Simulation summary

When NbFe4Pd (F-43m) is calculated with DFT (PBEsol), the magnetic moment is 1.06 μB/atom. We ran DFT-LDA on MnRhCl6 (No. 5) (spin spiral with a rotation angle of 120°) and found that its magnetic moment is 0.00 μB/atom. We ran MS-B86bl on VNiIrPt (No. 47) and found that its magnetic moment is 0.27 μB/atom. When Sr3OsO6 (No. 2) is calculated with r2SCAN meta-GGA, the magnetic moment is 0.00 μB/atom. Measurements on Sr3OsO6 (cubic B-site-ordered double perovskite, Fm-3m) find a saturation moment per atom of 0.077 μB (film, 1.9 K, SQUID-VSM magnetometry). When Cs2BeVS4 (Fddd) is calculated with r2SCAN+rVV10, the magnetic moment is 0.12 μB/atom. We ran r2SCAN+U on Ruddlesden–Popper Sr2FeO3F and found that its magnetic moment is 0.00 μB/atom. We ran TM on Mn4Pd4BiSb3 (No. 215) and found that its magnetic moment is 1.36 μB/atom. When Mg2Ti (No. 164) is calculated with optB86b-vdW, the magnetic moment is 0.00 μB/atom. When Sr8Bi10O27 (No. 148) is calculated with r2SCAN meta-GGA, the magnetic moment is 0.00 μB/atom. When CsNdCuTe3 (No. 160) is calculated with optB86b-vdW (remark: 4f moments left out), the magnetic moment is 0.00 μB/atom. We ran r2SCAN meta-GGA on Sr5NpN5 (C2) and found that its magnetic moment is 0.00 μB/atom. When Ba2IrZnO6 (No. 225) (at p = 12 GPa) is calculated with PBEsol+SOC (remark: not the ground state), the magnetic moment is 0.00 μB/atom. When Np(PO4)Cl (No. 12) is calculated with r2SCAN+U, the magnetic moment is 0.00 μB/atom. We ran r2SCAN meta-GGA on Ti3Ag2 (I4/mmm) and found that its magnetic moment is 0.09 μB/atom. We ran r2SCAN+U on PbFe3(P2O7)2 (No. 14) and found that its magnetic moment is 0.00 μB/atom. When Cs2ZnTe2 (No. 72) is calculated with HSE06 hybrid DFT, the magnetic moment is 0.00 μB/atom. We ran r2SCAN meta-GGA on Mg2Pd3Sb (No. 164) and found that its magnetic moment is 0.00 μB/atom. We ran r2SCAN+rVV10 on AuGeP (No. 9) and found that its magnetic moment is 0.00 μB/atom. We ran r2SCAN meta-GGA on Mg4HfN4 (No. 166) and found that its magnetic moment is 0.00 μB/atom. When Sc2C (R-3m) is calculated with r2SCAN meta-GGA, the magnetic moment is 0.06 μB/atom. We ran r2SCAN+U on Ca3Co3Fe2O12 (No. 230) and found that its magnetic moment is 0.95 μB/atom. We ran r2SCAN+rVV10 on RbScS2 (No. 166) and found that its magnetic moment is 0.00 μB/atom. When BaMn2O4(O2)2 (No. 70) is calculated with r2SCAN meta-GGA, the magnetic moment is 0.00 μB/atom. We ran r2SCAN meta-GGA on CsY2CuS4 (No. 63) and found that its magnetic moment is 0.00 μB/atom.